DFT results

Crystal & Symmetry & Case & Functional & Remark & Theoretical band-gap energy [eV] & observed \\
\hline
VMoNi2 & P4/mmm & - & r²SCAN & - & 0.00 & - \\
Sn$_{2}$Ca$_{5}$As$_{6}$ & Pbam & - & HSE & - & 0.80 & - \\
zinc blende aluminium phosphide & F$\bar{4}$3m & uniaxially strained by +1% along [110] & HSE & - & 2.27 & unstrained AlP (F-43m): band gap 2.5 eV (0 K) \\
In$_{2}$Cr$_{5}$Ti & P$\bar{4}$m2 & - & revTPSS & - & 0.00 & - \\
TiNa$_{2}$K$_{2}$Te$_{4}$ & C222 & - & GLLB-SC & - & 2.32 & - \\
MnBi$_{3}$Se$_{6}$ & R3 & - & HSE & - & 0.00 & - \\
BiIn$_{5}$Ag$_{2}$Ni$_{2}$ & P3m1 & at 0.5 GPa & r²SCAN & - & 0.00 & - \\
manganese disulphide (MnS$_{2}$) & P2$_{1}$/m & - & HSE & - & 0.69 & MnS2 (Pa-3): band gap 2.0 eV (approximate value quoted from Zhou et al.) \\
cubic rubidium calcium trifluoride & - & - & r²SCAN & - & 7.45 & band gap 10.9 eV \\
GaNa$_{2}$H$_{5}$ & P4/mmm & - & HSE & - & 1.35 & - \\
inverse perovskite Dy$_3$InN & - & - & r²SCAN & 4f levels left out & 0.00 & - \\
W$_{2}$Rb$_{3}$Cl$_{9}$ & P6$_{3}$/mmc & - & HSE & - & 3.10 & - \\